DFT results

## PuIn3 [Pm-3m]
GGA-PBEsol results
remark: not the ground state
θ_D^el: 231.6 K

## MgCaTl2Cl6 [C2/m, No. 12]
r2SCAN+rVV10 shifted to the HSE06 gap results
refractive index in the long-wavelength limit: 1.87
electronic part of the relative permittivity (ε_el): 3.51
RI at 589 nm: 1.91
long-wavelength Δn: 0.018
birefringence (λ = 589 nm): 0.020
Abbe coefficient: 30

## Bi8Se7 [P-3m1], (0001) surface, ending in Se over Bi, Se, Bi, Se, Bi, Bi, Se, Bi, Se, Bi, Se, Bi, Bi, Se, Bi, Se, Bi, Se and Bi and, on the other side, ending in Se over Bi, Se, Bi, Se, Bi, Bi, Se, Bi, Se, Bi, Se, Bi, Bi, Se, Bi, Se, Bi, Se, Se, Bi, Se, Bi, Se, Bi, Bi, Se, Bi, Se, Bi, Se, Bi, Bi, Se, Bi, Se, Bi, Se and Bi
r2SCAN+rVV10 results
averaged surface energy E_surf: 0.15 J/m^2
cleavage energy E_cl: 19.3 meV/Å^2
mean surface stress (f_xx + f_yy)/2 (tension positive): 0.2 N/m

## ZnAg3Mg2 [Cmmm, No. 65]
r²SCAN results
D(E_F): 0.24 per eV per atom

## Co9MoTa2 [P4/mmm, No. 123]
r²SCAN results
average Bader charge of Ta: 1.27 e
average Bader charge of Mo: 0.72 e
average Bader charge of Co: -0.36 e

## AlSrGe [P-6m2, No. 187]
r²SCAN results
dω_max/dP: 7.5 cm-1/GPa
mode Grüneisen parameter γ(ω_max): 1.02
lowest mode Grüneisen constant from 50 cm-1 upwards: 1.02
bulk modulus: 49 GPa

## Al4CoGdSi2 [P4/mmm, No. 123]
r²SCAN results
Al 3p PDOS per atom integrated over occupied states: 2.1
aluminum 3p band centre (filled states only, Fermi level at zero): -4.27 eV
Si 3p PDOS per atom integrated over occupied states: 3.0
silicon 3p band centre (filled states only, Fermi level at zero): -4.17 eV

## C12H8AgN5O3 [C2, No. 5]
rVV10 results
atomic volume: 11 Å3/atom
experiment: volume 11.46 Å³/atom (293 K, diffraction)

## InGa4P4Sb [Imm2], (100) surface, 6.0 Å film
HSE results
conduction band minimum below the vacuum level: 4.6 eV

## Cu6La2CaBa3O13 [Cm, No. 8]
r²SCAN results
electron effective mass along a: 0.86 m0
conduction-band effective mass along b: 0.97 m0
electron effective mass m_e* along the c direction: 4.6 m0

## Suzuki phase MgLi6Br8
r2SCAN+rVV10 results
compression modulus: 27 GPa

## (1 1 0) Ag9K3Sb4S12 surface [I-4, No. 82]
r²SCAN results
remark: perhaps lowered by a distortion
surface formation energy: 0.3 J/m^2

## SrNiF6 [R-3m], at 12 GPa
HSE06+BSE results
lowest optically allowed excitonic transition energy: 3.103 eV

## Sc2Te3 [P21/m, No. 11], holes
HSE06 with spin–orbit coupling results
thermoelectric power (TEP) at 900 K with doping of 1e+18 per cubic centimetre: 143 μV K⁻¹
thermoelectric power (TEP) at 900 K with doping of 1e+19 per cubic centimetre: 306 μV K⁻¹
thermoelectric power (TEP) at 900 K with doping of 1e+20 per cubic centimetre: 176 μV K⁻¹

## Sn2CuHf6 [P-62m, No. 189]
r²SCAN results
plasma frequency ω_p: 3.52 eV
Fermi-surface rms average of v_F: 3.77 ×10⁵ m/s
ρ·λ: 15.3 ×10⁻¹⁶ Ω m²
minimum unscreened plasma frequency: 1.91 eV
highest plasma frequency ω_p in any direction: 5.46 eV
best-axis ρλ: 6.58 ×10⁻¹⁶ Ω m²

## PtAl3 [Pmmn]
GGA-PBEsol results
atomic volume: 16 Å3/atom

## La2BC [C2/m]
r²SCAN results
density: 5.16 g/cc
signed distance to the hull of all other phases (positive above): -41 meV per atom
cohesion energy: 5.82 eV/atom
density of states at the Fermi level: 0.67 per eV per atom

## SnCrAgS3 [Cmcm, No. 63]
r²SCAN results
K/μ: 2.27
longitudinal wave velocity: 4.30 km s⁻¹
shear-wave speed c_s: 2.26 km s⁻¹
average acoustic velocity: 2.53 km s⁻¹
Debye temperature θ_D: 273 K
κ_ph,min: 0.64 W/m-K

## Al3CoHf2 [P63/mmc, No. 194]
r²SCAN results
polycrystalline shear wave velocity: 3.526 km s⁻¹
θ_D^el: 458.5 K

## SrCu2SiS4 [I222]
r²SCAN results
average volume of strontium atoms by Bader partitioning: 18.9 Å^3
average volume of copper atoms by Bader partitioning: 15.1 Å^3
average volume of silicon atoms by Bader partitioning: 5.6 Å^3
average volume of sulfur atoms by Bader partitioning: 26.9 Å^3

## ordered Sr2.5Ca0.5Ag [Immm, No. 71]
r²SCAN results
principal EFG component V_zz at the Ca site: -0.98 ×10²¹ V/m²
Ca quadrupolar asymmetry parameter η_Q: 0.87
Ca quadrupolar coupling constant C_Q (absolute value): 0.969 MHz
highest nuclear quadrupole resonance frequency of calcium: 0.191 MHz
principal EFG component V_zz at the Ag site: -2.76 ×10²¹ V/m²
Ag quadrupolar asymmetry parameter η_Q: 0.46

## TiBr2Cl [Amm2], +0.5% biaxial strain in the (100) plane
r2SCAN+D3(BJ) results
atomic volume: 27 Å3/atom

## InRhPt2 [P4/mmm, No. 123]
r²SCAN results
free-carrier plasma energy without interband screening: 5.90 eV
lowest bare plasma energy over all polarisations: 5.36 eV
lowest plasmon energy ħω_pl: 22.60 eV
−ε_1/ε_2 at 633 nm: 0.05
solar absorptance of an opaque sample: 35 %
visible light transmittance of a 10 nm film: 17 %

## pyrite-type CdSe2 [Pa-3]
r2SCAN+rVV10 results
E_hull: 18 meV per atom
cohesion energy: 2.71 eV/atom
density: 6.14 g/cc